Crystal & Space group & Case & Theory & Remark & Result & measured \\
\hline
Al5 Y4 Zn1 & Amm2 & +0.5% strain applied along the [100] axis & r2SCAN & - & lattice constant a 4.496 Å; lattice constant b 3.661 Å; lattice constant c 27.16 Å; density 4.130 g/cm³; mean distance to the nearest neighbour 2.804 Å; shortest distance from Al to its first shell of neighbours 2.537 Å & - \\
wolframite-type gallium tantalate & - & biaxial ε$_∥$ = +2%, (001) plane & HSE06 & - & lattice constant a 4.688 Å; lattice constant b 5.684 Å; lattice constant c 4.885 Å; density 8.029 g/cm³; mean distance to the nearest neighbour 1.933 Å; shortest distance from Ga to its first shell of neighbours 1.954 Å & GaTaO4 (P2/c): a = 4.594, b = 5.572, c = 4.968 Å (powder XRD, on the paper's own axes) \\
barium magnesium tantalate (Ba$_3$MgTa$_2$O$_9$) & P-3m1 & - & r2SCAN+rVV10 & - & lattice constant a 5.760 Å; lattice constant c 7.079 Å & a = 5.774, c = 7.095 Å (hexagonal perovskite, ceramic, 298 K) \\
Br2 Cl6 I3 Sb1 & P-1 & - & r2SCAN+D3(BJ) & - & lattice constant a 7.194 Å; lattice constant b 7.336 Å; lattice constant c 7.740 Å; density 3.621 g/cm³; mean distance to the nearest neighbour 2.474 Å; shortest distance from Br to its first shell of neighbours 2.507 Å & - \\
beta-YF3-type gadolinium fluoride & - & - & PBEsol & - & lattice constant a 6.512 Å; lattice constant b 6.955 Å; lattice constant c 4.376 Å; density 7.180 g/cm³; mean distance to the nearest neighbour 2.330 Å; shortest distance between two atoms 2.328 Å & a = 6.573, b = 6.986, c = 4.39 Å (orthorhombic beta-YF3 type, single crystal, 293 K, Pnma setting, single-crystal XRD, on the paper's own axes), density 7.047 g/cm³ (orthorhombic YF3 type, X-ray density, X-ray diffraction) \\
Cu2 Hf3 Pt1 Zn3 & P-62m & - & r2SCAN & - & lattice constant a 6.842 Å; lattice constant c 3.595 Å & - \\
Al2 As8 Ga5 In1 & C2 & under an applied pressure of 1.5 GPa & HSE06 & - & lattice constant a 8.059 Å; lattice constant b 11.38 Å; lattice constant c 8.061 Å; density 5.016 g/cm³; mean distance to the nearest neighbour 2.450 Å; shortest distance from Ga to its first shell of neighbours 2.420 Å & - \\
pyrochlore calcium pyrotantalate & - & - & HSE06 & - & lattice constant a 10.44 Å; density 6.468 g/cm³; mean distance to the nearest neighbour 2.051 Å; shortest distance from Ta to its first shell of neighbours 1.972 Å; longest distance from Ta to its first shell of neighbours 1.972 Å & a = 10.42 Å (pyrochlore) \\
Ga1 Ru2 Y2 & Immm & - & r2SCAN & - & lattice constant a 4.149 Å; lattice constant b 5.695 Å; lattice constant c 8.457 Å; density 7.474 g/cm³; mean distance to the nearest neighbour 2.708 Å & - \\
Cd1 Mg2 Te4 Zn1 & I-4 & - & r2SCAN & - & lattice constant a 6.402 Å; lattice constant c 12.79 Å; density 4.666 g/cm³; mean distance to the nearest neighbour 2.719 Å & - \\
Al1 In1 Sc1 Y1 & P4mm & Hg-on-In substitution ($\mathrm{Hg_{In}}$), 1/8 substitution & r2SCAN & - & lattice constant a 3.560 Å; lattice constant c 7.186 Å; mean distance from the doped site to its 14 nearest neighbours 3.311 Å; change in volume per atom -0.202 % & - \\
O6 Ru1 Sr3 & C2/m & -1% strain applied along the [100] axis & r2SCAN & - & lattice constant a 9.909 Å; lattice constant b 5.878 Å; lattice constant c 5.990 Å; density 5.216 g/cm³; mean distance to the nearest neighbour 2.089 Å; shortest distance from Sr to its first shell of neighbours 2.402 Å & - \\
H1 K1 Na1 P1 & P3m1 & - & r2SCAN & - & lattice constant a 4.966 Å; lattice constant c 4.319 Å & - \\
α-sodium tetraborate & - & - & r2SCAN & - & lattice constant a 6.528 Å; lattice constant b 8.624 Å; lattice constant c 10.471 Å; cell angle α 93.10 degrees; cell angle β 94.86 degrees; cell angle γ 90.54 degrees & - \\
Pb3Sn2S3Se2 & R3m & at 0.5 GPa & r2SCAN & - & lattice constant a 4.224 Å; lattice constant c 51.79 Å; density 6.931 g/cm³; change in volume -0.845 % & - \\
Ac2 Br1 N1 O1 & I-4m2 & - & r2SCAN & - & lattice constant a 4.276 Å; lattice constant c 13.83 Å; density 7.410 g/cm³; mean distance to the nearest neighbour 2.713 Å; mean distance from Br to its 22 nearest neighbours 4.052 Å & - \\
Au1 Sb3 Sn4 & Pmn2$_1$ & Li-on-Sn substitution ($\mathrm{Li_{Sn}}$) (site 1 of 3), 1/16 substitution & r2SCAN & - & lattice constant a 9.144 Å; lattice constant b 8.066 Å; lattice constant c 7.467 Å; mean distance from the doped site to its 4 nearest neighbours 2.813 Å; change in volume per atom -1.666 % & - \\
Fe2 Mn1 N1 Sn1 & P4/mmm & Cu-on-Fe substitution ($\mathrm{Cu_{Fe}}$), 1/12 substitution & PBEsol & doubtful & lattice constant a 3.856 Å; lattice constant c 3.766 Å; mean distance from the doped site to its 2 nearest neighbours 1.994 Å; change in volume per atom -0.640 % & - \\
As2 Ba1 Mg1 Sr1 & Cmc2$_1$ & - & r2SCAN & - & lattice constant a 4.543 Å; lattice constant b 17.57 Å; lattice constant c 7.666 Å; density 4.333 g/cm³; mean distance to the nearest neighbour 2.899 Å & - \\